Calculated properties

AgCoO2(0001) (P63/mmc) covered by ScAl3N4(010) (Cm) [wurtzite (11-20)] | r2SCAN+rVV10 with HSE06 band edges | barrier height for holes going from ScAl3N4 to AgCoO2: -1.56 eV | barrier height for electrons going from AgCoO2 to ScAl3N4: 0.68 eV
CaBr2·6H2O (P321), nitrogen substituting for oxygen (NO), site 3e at 0.3 0 0, in the growth that favours it most | r2SCAN+rVV10 with HSE06 band edges | defect formation energy ΔH_D,q (q = +1, E_F = E_V): 1.84 eV | defect formation energy ΔH_D,q (q = 0, E_F = E_V): 3.19 eV | defect formation energy ΔH_D,q (q = -1, E_F = E_V): 4.76 eV
Al2BaTe4 (P4/nbm), nitrogen substituting for tellurium (NTe) | r2SCAN+rVV10 with HSE06 band edges (remark: further charges may be stable) | zero-phonon line energy E_ZPL for capture of an electron by the defect with charge 0: 1.65 eV | lattice reorganization energy λ (e⁻ capture, initial q = 0): 1.00 eV | mean energy of the phonons coupled to electron capture by a center of charge 0: 26 meV | classical activation energy for non-radiative electron capture by a centre of charge 0: 0.11 eV | peak emission energy E_em for electron capture at charge 0 (if radiative): 0.65 eV | full width at half maximum of the emission band at 300 K for electron capture at charge 0: 0.56 eV
AsB4N2P (R3m), +2.4% uniaxial strain along [11-20], other dimensions held | SevenNet-l3i5 (machine-learned potential) | lowest optical-branch frequency at the BZ center (negative for an imaginary mode): 137.6 1/cm
Hf2Te(100) (C2/m)/Ti3Al(0001) (P63/mmc) | r2SCAN+rVV10 | work of separation W_sep: 2.68 J/m2 | shortest nearest-neighbor distance across the interface: 2.77 Å | Φ(Hf2Te) − Φ(Ti3Al): -0.29 eV
ferroelectric lithium tantalate, +1.5% uniaxial strain along [0001] | DFT (r2SCAN) | lowest optical-branch frequency at the BZ center (negative for an imaginary mode): 145.5 1/cm | κ_l,avg (300 K): 6.580 W m-1 K-1 | lattice thermal conductivity perpendicular to the c axis at 300 K: 5.733 W m-1 K-1 | directionally averaged lattice thermal conductivity at 300 K without isotope scattering: 6.591 W m-1 K-1 [experimental value: unstrained LiTaO3 (R3c): thermal conductivity 4.2 W/(m K) (single crystal); unstrained LiTaO3 (trigonal, R3c): thermal conductivity 4.4 W/(m K)]
Ca2P3Pt7Sc (I-4m2) | the bands' velocities (r2SCAN, with PBEsol's spin-orbit correction) | Drude plasma frequency from r2SCAN, SOC-corrected where applicable: 2.42 eV
Ru2SbAs3 (Pm) | DFT (r2SCAN) | EFG V_zz (Sb): -27.5 ×10²¹ V/m² | (V_xx − V_yy)/V_zz at the Sb site: 0.76 | Sb quadrupolar coupling magnitude: 362 MHz | highest zero-field quadrupole resonance frequency of the Sb nuclei: 99.4 MHz
AuNi2Rh (P4/mmm) | DFT (r2SCAN) | nickel 3d density of states at the Fermi energy per eV per nickel atom: 0.94 | rhodium 4d density of states at the Fermi energy per eV per rhodium atom: 0.75 | gold 5d density of states at the Fermi energy per eV per gold atom: 0.14
Fe3AlN4 (R3m), +1.2% biaxial strain in the (0001) plane | DFT (PBEsol) (remark: doubtful) | magnetic moment: 0.01 μB/atom
SrInGa2 (Pnma) | DFT (r2SCAN) | density of states at the Fermi level: 0.32 per eV per atom
14H-silicon carbide (P3m1) | DFT (r2SCAN) | average atomic volume at 300 K: 10.42 Å³ per atom | density at 300 K: 3.19 g/cc | static-lattice bulk modulus: 228 GPa [experimental value: volume 10.35 Å³/atom (diffraction); SiC (phase not stated): density 3.2 g/cm³ (fibre); SiC (β (cubic), F-43m): bulk modulus 210 GPa]
silver aluminium selenide (P-4m2), conduction-band electrons | HSE06 with spin–orbit coupling | Seebeck coefficient (1e+18 cm⁻³ doping, 900 K): -414 uV/K | Seebeck coefficient (1e+19 cm⁻³ doping, 900 K): -223 uV/K | Seebeck coefficient (1e+20 cm⁻³ doping, 900 K): -80 uV/K
C3IrN3Ra3 (P63/m) | DFT (r2SCAN) | formation enthalpy: -0.68 eV/atom
HgMg2Se4Zn (I-42m), selenium vacancy defect (VSe) | r2SCAN+rVV10 with HSE06 band edges (remark: further charges may be stable) | transition level (2+/0) above E_v: 0.92 eV | transition level (2+/0) below E_c: 1.22 eV
Bi2Nb3Te5 (I-43m), temperature: 300 | r2SCAN+rVV10 | lattice thermal conductivity along [001] at 300 K obtained by solving the BTE with r2SCAN force constants: 7.04 W m-1 K-1